Calculated properties

CaEu2NbO6 (P21/c) | r²SCAN | electrons per atom (filled shells, Eu 5d): 1.0 | band centre from the Fermi level (filled shells, Eu 5d): -4.37 eV | electrons per atom (filled shells, Eu 4f): 6.4 | band centre from the Fermi level (filled shells, Eu 4f): -0.69 eV | electrons per atom (filled shells, Nb 4d): 2.5 | band centre from the Fermi level (filled shells, Nb 4d): -5.49 eV
CsSc2F7 (Cmmm) | r2SCAN+rVV10 | volume: 14.7 Å³ per atom
CuTaO3 (R-3c) | HSE | computed least direct gap: 2.25 eV | computed band gap with spin-orbit coupling: 2.16 eV | density: 8.79 g/cm³ | energy above competing phases: 73 meV/atom; vs measured: band gap 2.23 eV (powder, diffuse reflectance)
amorphous Si78Ta22 oxide | r²SCAN (remark: a learned potential made the glass) | computed gap with tail states: 4.106 eV